With r2SCAN, we obtain for NdMnGe (P4/nmm) an energy above hull of 0.0 meV/atom, a states at Fermi level of 0.08 per eV per atom, an unenhanced Sommerfeld coefficient of 0.57 mJ/(mol K²), a density of 6.94 g/cm³ and a net moment without 4f moments of 0.00 μB per formula unit. With r2SCAN, we obtain for Y$_{6}$Mg$_{5}$Ag (Cmmm) an energy above hull of 18 meV/atom, a cohesive energy of 3.14 eV/atom, a states at Fermi level of 1.04 per eV per atom, an unenhanced Sommerfeld coefficient of 29.4 mJ/(mol K²) and a density of 3.90 g/cm³. Calculations on MoPd$_{6}$Zn (P4/mmm) with r2SCAN yield an energy above hull of 10 meV/atom, a cohesive energy of 4.19 eV/atom, a states at Fermi level of 0.36 per eV per atom, an unenhanced Sommerfeld coefficient of 6.80 mJ/(mol K²) and a density of 11.3 g/cm³. Calculations on YAgAl$_{2}$ (R$\bar{3}$m) with r2SCAN yield an energy above hull of 18 meV/atom, a cohesive energy of 4.00 eV/atom, a states at Fermi level of 0.51 per eV per atom, an unenhanced Sommerfeld coefficient of 4.84 mJ/(mol K²) and a density of 5.34 g/cm³. With r2SCAN, we obtain for YPt$_{6}$Sn (P4/mmm) an energy above hull of 1 meV/atom, a cohesive energy of 5.91 eV/atom, a states at Fermi level of 0.52 per eV per atom, an unenhanced Sommerfeld coefficient of 9.84 mJ/(mol K²), a density of 17.08 g/cm³ and a formation energy with spin-orbit coupling of -0.681 eV/atom. Calculations on La3Rh6Bi5 (Pmmn) with r2SCAN yield an energy above hull of 23 meV/atom, a cohesive energy of 4.60 eV/atom, a states at Fermi level of 0.56 per eV per atom, an unenhanced Sommerfeld coefficient of 18.6 mJ/(mol K²), a density of 10.66 g/cm³ and a formation energy with spin-orbit coupling of -0.570 eV/atom. With PBEsol+DMFT, we obtain for Ta$_{2}$Ni (I4/mmm) (constrained to the Ta$_{2}$Pt lattice) an electronic heat capacity coefficient γ of 8.427 mJ/(mol K²). Calculations on ruthenium ditelluride (RuTe2) (Pa$\bar{3}$) with PBEsol yield a lowest optical phonon at the zone centre (negative if imaginary) of 100.2 cm⁻¹, a mean linear thermal expansion coefficient at 300 K of 6.976 10⁻⁶/K, a mean Grüneisen parameter at 300 K of 1.544, a heat capacity at constant pressure at 300 K of 71.46 J/(mol K) and an entropy at 298.15 K of 96.87 J/(mol K). As measured, it has a heat capacity of 72.42 J/(mol K) (powder, 298.15 K, adiabatic calorimetry) and a standard entropy of 94.95 J/(mol K) (powder, 298.15 K, adiabatic calorimetry).